| Compound | Space group | Case | Theory | Remark | Result | expt. |
|---|---|---|---|---|---|---|
| X2-Lu2SiO5 | - | - | r2SCAN | - | energy offset between the first and second valence bands 0.16 eV | - |
| Cu3SeS | R3 | - | PBEsol | - | D(E) averaged from about 0.4 eV below to about 0.4 eV above EF 0.687 states/eV per atom; maximum zone-centre vibrational frequency of the computational cell 276.9 cm⁻¹; alloy formation enthalpy from the R32 parent compounds Cu3S2 and Cu3Se2 3.647 meV per atom | - |
| TlCuPu2Se4 | Cmcm | - | r²SCAN+rVV10 shifted to the HSE06 gap | - | calculated absorption threshold measured from the band-gap energy 0.02 eV; lowest photon energy with direct absorption coefficient α_dir ≥ 10 μm⁻¹ 1.63 eV; direct contribution to the absorption coefficient at 589 nm 16 per μm; ideal solar cell efficiency η (thickness L = 0.5 μm, direct absorption) 32.5 % | - |
| Ti2TeS6 | C2/m | - | r²SCAN+rVV10 shifted to the HSE06 gap | - | principal refractive index at 589 nm (46° from a) 2.15; real part of the refractive index for E ∥ b at 589 nm 2.73; RI at 589 nm (32° from the c axis) 3.28 | - |
| InGaO2 | R-3m | positive charge carriers (holes) | HSE06 + spin-orbit coupling | - | peak relaxation-time-normalized power factor at 300 K 14 ×10¹⁰ W/(m K² s); peak relaxation-time-normalized power factor at 600 K 19 ×10¹⁰ W/(m K² s); peak relaxation-time-normalized power factor at 900 K 23 ×10¹⁰ W/(m K² s) | - |
| X1-Gd2SiO5 | - | - | r2SCAN | - | TDDFT absorption depth at 30.4 nm 14.7 nm; TDDFT absorption depth at 58.4 nm 8.9 nm; reflectivity at 30.4 nm (TDDFT) 2.2 %; reflectivity at 58.4 nm (TDDFT) 6.9 % | - |
| In3Ga4P4As3 | R3m | - | r2SCAN | - | mean atomic volume 24 Å3/atom | - |
| benitoite-type BaSnSi3O9 | - | - | r²SCAN shifted to the HSE06 gap | - | lowest photon energy with direct absorption coefficient α_dir ≥ 1 μm⁻¹ 6.94 eV; calculated absorption threshold measured from the band-gap energy 1.14 eV; lowest photon energy with direct absorption coefficient α_dir ≥ 10 μm⁻¹ 7.52 eV; direct contribution to the absorption coefficient at 589 nm 0.00 per μm; ideal solar cell efficiency η (thickness L = 0.5 μm, direct absorption) 0.0 % | - |
| Cu8SF6 | R-3 | - | B3LYP+SOC | doubtful: it relaxed to a cell whose proportions differ from the given one's by over 8% | calculated smallest direct gap 2.022 eV | - |
| BaAgZn2Ga | Imm2 | at 4 GPa | HSE06 | - | calculated Eg 0.0 eV | - |
| YMg11Rh | C2/m | - | r2SCAN | - | imaginary part of the dielectric constant due to interband transitions at 0.5 eV 110; imaginary part of the dielectric constant due to interband transitions at 0.75 eV 64; imaginary part of the dielectric constant due to interband transitions at 1 eV 38; imaginary part of the dielectric constant due to interband transitions at 1.25 eV 25; imaginary part of the dielectric constant due to interband transitions at 1.5 eV 22; imaginary part of the dielectric constant due to interband transitions at 2 eV 18 | - |
| Ba4InGa | P4/mmm | - | r²SCAN+rVV10 | - | ρλ figure of merit along the worst transport axis 103 ×10⁻¹⁶ Ω m² | - |
| tialite (Al2TiO5) | - | - | r²SCAN shifted to the HSE06 gap | - | a-axis refractive index at 589 nm 1.89; real part of the refractive index for E ∥ b at 589 nm 1.96; RI at 589 nm (along c) 2.00 | refractive index 2.025 (at 589 nm, least principal value) |
| TaCr2Mn | F-43m | -1.2% (111) biaxial strain | rSCAN | - | D(E) averaged from about 0.2 eV below to about 0.2 eV above EF 0.511 states/eV per atom; average band velocity magnitude at EF 2.560 10⁵ m/s | - |
| Na2GdCl5 | Pnma | - | an estimate of Ce³⁺'s light (r²SCAN+U ΔSCF and a learned potential's force constants) | - | predicted Stokes shift ΔS of the Ce³⁺ activator 0.12 eV; estimated bandwidth of each component of the Ce³⁺ emission doublet at 300 K 133 meV | - |
| Ba4CaS5 | R-3m | - | r²SCAN+rVV10 | - | modulus of rigidity (G) 27.9 GPa; E-modulus 70.3 GPa; negative ratio of transverse to axial strain 0.26; D_calc 4.08 g/cm^3; B 48.9 GPa; universal anisotropic index 0.81 | - |
| YbRhIn | Pnma | - | r2SCAN | - | real part of the dielectric constant at a wavelength of 633 nm -5.2; imaginary part of the dielectric constant at a wavelength of 633 nm 17 | - |
| BaSnF4 | P4/nmm | missing fluorine atom, 2c position, (x, y, z) = (0.25, 0.25, 0.81), growth chemical potentials minimizing the defect's E_form | r²SCAN+rVV10 with HSE06 band edges | - | energy of formation for net charge +1 with the electron chemical potential at the VBM -2.12 eV; energy of formation for net charge 0 with the electron chemical potential at the VBM 1.38 eV; energy of formation for net charge -1 with the electron chemical potential at the VBM 5.60 eV | - |
| Sr8IrPd2 | C2/m | - | r²SCAN+rVV10 | - | orbital-resolved DOS at EF for Sr 4d (eV⁻¹ per Sr atom) 0.49; orbital-resolved DOS at EF for Ir 5d (eV⁻¹ per Ir atom) 0.14; orbital-resolved DOS at EF for Pd 4d (eV⁻¹ per Pd atom) 0.085 | - |
| LaAgSn2Te4 | P2/m | - | r²SCAN+rVV10 shifted to the HSE06 gap | - | calculated absorption threshold measured from the band-gap energy 0.53 eV; lowest photon energy with direct absorption coefficient α_dir ≥ 10 μm⁻¹ 1.72 eV; direct contribution to the absorption coefficient at 589 nm 37 per μm; ideal solar cell efficiency η (thickness L = 0.5 μm, direct absorption) 15.8 % | - |
| SrLa5Se6 | C2/m | - | r²SCAN+rVV10 | metallic, and in good metals electrons carry most of the heat | Pugh ratio (K/G) 1.97; longitudinal elastic wave velocity (vl) 4.40 km s⁻¹; shear wave velocity 2.42 km s⁻¹; average elastic wave velocity vm 2.70 km s⁻¹; Debye temperature (ΘD) 263 K; theoretical minimum κL 0.55 W m-1 K-1 | - |
| CdC10N2H8I2 | Cmmm | - | r²SCAN + spin-orbit coupling | - | Seebeck coefficient at zero doping and T = 900 K 780 μV/K | - |
| cubic InAs(110) with an orthorhombic PtSi(100) overlayer | - | - | r²SCAN+rVV10 | - | minimum distance across the interface d_min 2.30 angstrom; interfacial dipole energy 0.49 eV | - |
| MnSbS2 | R-3m | - | r2SCAN | - | optical absorption per unit volume of a small spherical particle in water between 400 and 700 nm 24 μm²/μm³; optical absorption per unit volume of a small spherical particle in water between 700 and 1350 nm 7.9 μm²/μm³ | - |